tetragonal Cd3Ti4 (space group I4/mmm), start: PBEsol by G0W0@PBEsol => electron lifetime at 2 eV (G0W0 on PBEsol) 3.4 fs, electron λ_inel (2 eV, G₀W₀ on PBEsol) 0.9 nm, hole lifetime at 2 eV (G0W0 on PBEsol) 3.2 fs, hole λ_inel (2 eV, G₀W₀ on PBEsol) 1.3 nm, electron λ_inel (5 eV, G₀W₀ on PBEsol) 0.7 nm
chalcopyrite As2GeMg by r2SCAN meta-GGA => refractive index for light polarized perpendicular to the c axis 3.118, refractive index for polarisation parallel to the c-axis 3.262
Nb4GaC2 (space group Cmcm) by r2SCAN meta-GGA => G 108 GPa, Young's modulus 279 GPa, Poisson's ratio ν 0.29, mass per unit volume 7.91 g/cm3, bulk modulus (K) 224 GPa, AU 0.71
orthorhombic BiInS3 (space group Pnma), hydrogen in an interstitial position by DD-RSH-CAM => trap level Et − Ev (0/+1) 2.22 eV, trap depth Ec − Et (0/+1) 0.07 eV
C26H16N8O2 (space group P-1) by r2SCAN+rVV10 => C44 13.6 GPa, C55 7.6 GPa, C66 8.8 GPa, C14 3.4 GPa, C15 0.5 GPa, C16 1.2 GPa
orthorhombic LaRh3Sn2 (space group Imma) by r2SCAN meta-GGA => unscreened free-electron (Drude) plasma energy 2.03 eV, smallest principal Drude plasma energy ħω_p 1.51 eV, lowest plasmon excitation energy 13.57 eV, LSPR quality factor −ε′/ε″ (λ = 633 nm) 0.25, absorptance averaged over the solar spectrum in the opaque limit 45 %, fraction of daylight transmitted by a 10-nm-thick film 32 %
orthorhombic Cu3La2Pd4 (space group Cmce) by r2SCAN meta-GGA => formation energy from the elements -0.54 eV atom⁻¹
orthorhombic CaIn2O4 (space group Cmcm) by r2SCAN meta-GGA => principal component of the electric field gradient at the calcium site 3.50 ×10²¹ V/m², ηQ(Ca) 0.52, Ca NQCC (absolute value) 3.45 MHz, maximum calcium nuclear quadrupole resonance (NQR) frequency 0.719 MHz, principal component of the electric field gradient at the indium site -10.6 ×10²¹ V/m², ηQ(In) 0.27
orthorhombic N4Sr3W (space group Pmn2_1), interstitial strontium, in the growth limit that most favours this defect by r2SCAN with HSE06 band edges (remark: further charges may be stable) => formation energy with the Fermi level at midgap 1.65 eV
SnS (space group P63mc) by r2SCAN+rVV10 => color coordinate L* 67, a* (CIELAB colour) -2, b* value 0.00, CIELAB chroma C* 2
full-Heusler Pd2SnY, 10 GPa by DFT (PBEsol) => V/N 17.5 Å³/atom; vs measured: Pd2SnY (Fm-3m) at ambient pressure: volume 18.96 Å³/atom (diffraction)
CsHf2Br9 (space group P2/c), Cl substituting for Br (site 1 of 5), 5.56% Cl by HSE06 hybrid DFT => lattice parameter a 10.60 Å, lattice parameter b 7.238 Å, lattice parameter c 13.54 Å, ⟨d⟩ from the doped site to its 2 NNs 2.570 Å, change in cell volume per atom -0.719 %
ZnPdScO4 (space group C2/c), at 600 K by r2SCAN meta-GGA => 50% quantile of the κL-weighted phonon frequency distribution 62 cm-1, 90% quantile of the κL-weighted phonon frequency distribution 164 cm-1
cubic Ir7Sn (space group Fm-3m), +2.4% axial strain in the [110] direction by DFT (PBEsol) => density of states within about 0.2 eV of the Fermi energy 0.827 states/eV per atom, energy relative to the unstrained structure 11.30 meV/atom, uniaxial stress (+ tensile, − compressive) 10.06 GPa
monoclinic PaRbSe4Tl2 (space group P2/m) by r2SCAN+rVV10 shifted to the HSE06 gap => theoretical onset energy in excess of the band gap Eg 0.80 eV, direct-transition absorption onset at α = 10 × 10⁴ cm⁻¹ 2.69 eV, direct-transition absorption coefficient α(589 nm) 1.3 per μm, η_max of an ideal 0.5 μm thick solar cell (direct transitions only) 12.7 %
monoclinic Er2Rb2S6Te (space group C2/m) by r2SCAN+rVV10 shifted to the HSE06 gap => index of refraction at 589 nm for light polarized perpendicular to the ab-plane 2.49, refractive index at 589 nm for light polarized along a 2.81, refractive index at 589 nm for light polarized along b 2.83
tetragonal Ni4Sn3Ti (space group I4/mmm) by DFT (PBEsol) => theoretical VBM–CBM gap 0.00 eV
MoS2 on HfSe2 by HSE06 with r2SCAN's spin-orbit shift => theoretical band gap Eg of HfSe2 1.132 eV, theoretical band gap Eg of MoS2 2.074 eV
zinc-blende MnTe by HSE06+D3 => V/N 30.5 Å³/atom; vs measured: MnTe (P63/mmc): volume 26.62 Å³/atom (diffraction)
monoclinic ordered Cs1.5Rb0.5AgBi (space group Pm) by DFT (PBEsol) (remark: doubtful) => ε∞ (isotropic average) 7.877, n_avg (long-wavelength limit, mean over directions) 2.807
cubic Cl6Cs2GeMn (space group Fm-3m) by r2SCAN+U+rVV10 => 4p orbital population per Ge atom (occupied states) 1.5, 3p orbital population per Cl atom (occupied states) 5.6, normalized first moment of the occupied Cl 3p projected density of states about the VBM -2.63 eV
Nb2Rh3Pt3 (space group Pmmm) by r2SCAN meta-GGA => color coordinate L* 83, a* (CIELAB colour) 1, b* value -3, CIELAB chroma C* 3
orthorhombic CrCuS4Sn (space group Imma) by r2SCAN meta-GGA => mean Cr spin magnetic moment including the spin polarization it induces 3 Bohr magnetons
D03 Fe3Co (space group Fm-3m) by r2SCAN meta-GGA => F_vib including zero-point energy at 50 K 43 meV/atom, F_vib including zero-point energy at 100 K 42 meV/atom, F_vib including zero-point energy at 200 K 31 meV/atom, F_vib including zero-point energy at 298 K 10 meV/atom, F_vib including zero-point energy at 600 K -94 meV/atom, F_vib including zero-point energy at 1000 K -291 meV/atom